At the DFT (r2SCAN) level, Gd2MgIrO6 in P21/c shows a heat capacity at 50 K and constant volume of 34 J/(mol K), a heat capacity at 100 K and constant volume of 83 J/(mol K), a heat capacity at 200 K and constant volume of 158 J/(mol K), a heat capacity at 298 K and constant volume of 197 J/(mol K), a heat capacity at 600 K and constant volume of 234 J/(mol K) and a heat capacity at 1000 K and constant volume of 244 J/(mol K).
According to r²SCAN+rVV10, BaSr₂S₃ in Immm has a heat capacity at 50 K and constant volume of 48.6 J/(mol K), a heat capacity at 100 K and constant volume of 101.4 J/(mol K), a heat capacity at 200 K and constant volume of 134.4 J/(mol K), a heat capacity at 298 K and constant volume of 142.2 J/(mol K), a heat capacity at 600 K and constant volume of 147.6 J/(mol K) and a heat capacity at 1000 K and constant volume of 148.8 J/(mol K).
According to DFT (r2SCAN), Na₅PuO₆ in C2/m has a heat capacity at 50 K and constant volume of 37 J/(mol K), a heat capacity at 100 K and constant volume of 110 J/(mol K), a heat capacity at 200 K and constant volume of 208 J/(mol K), a heat capacity at 298 K and constant volume of 248 J/(mol K), a heat capacity at 600 K and constant volume of 284 J/(mol K) and a heat capacity at 1000 K and constant volume of 294 J/(mol K).
At the DFT (r2SCAN) level, NbAs in P-6m2 shows a heat capacity at 50 K and constant volume of 7.6 J/(mol K), a heat capacity at 100 K and constant volume of 25.8 J/(mol K), a heat capacity at 200 K and constant volume of 41.4 J/(mol K), a heat capacity at 298 K and constant volume of 45.8 J/(mol K), a heat capacity at 600 K and constant volume of 48.8 J/(mol K) and a heat capacity at 1000 K and constant volume of 49.4 J/(mol K). When NbAs (Weyl semimetal phase, I41md) is measured, the heat capacity is 46.08 J/(mol K) (single crystal, 300 K, thermal relaxation calorimetry).
According to r²SCAN+rVV10, DySI in Pmmn has a heat capacity at 50 K and constant volume of 32.1 J/(mol K), a heat capacity at 100 K and constant volume of 52.5 J/(mol K), a heat capacity at 200 K and constant volume of 66.9 J/(mol K), a heat capacity at 298 K and constant volume of 71.1 J/(mol K), a heat capacity at 600 K and constant volume of 73.8 J/(mol K) and a heat capacity at 1000 K and constant volume of 74.4 J/(mol K).
According to DFT (r2SCAN), K₂Zn₃(SeO₃)₄ in C2/c has a heat capacity at 50 K and constant volume of 118 J/(mol K), a heat capacity at 100 K and constant volume of 227 J/(mol K), a heat capacity at 200 K and constant volume of 346 J/(mol K), a heat capacity at 298 K and constant volume of 412 J/(mol K), a heat capacity at 600 K and constant volume of 487 J/(mol K) and a heat capacity at 1000 K and constant volume of 508 J/(mol K).
At the DFT (r2SCAN) level, LaCu₂In in Fm-3m shows a heat capacity at 50 K and constant volume of 55.6 J/(mol K), a heat capacity at 100 K and constant volume of 84.0 J/(mol K), a heat capacity at 200 K and constant volume of 95.2 J/(mol K), a heat capacity at 298 K and constant volume of 97.6 J/(mol K), a heat capacity at 600 K and constant volume of 99.2 J/(mol K) and a heat capacity at 1000 K and constant volume of 99.6 J/(mol K).
According to DFT (r2SCAN), chromium monogermanide (CrGe) in P2₁3 has a heat capacity at 50 K and constant volume of 12.2 J/(mol K), a heat capacity at 100 K and constant volume of 30.4 J/(mol K), a heat capacity at 200 K and constant volume of 43.2 J/(mol K), a heat capacity at 298 K and constant volume of 46.8 J/(mol K), a heat capacity at 600 K and constant volume of 49.0 J/(mol K) and a heat capacity at 1000 K and constant volume of 49.6 J/(mol K).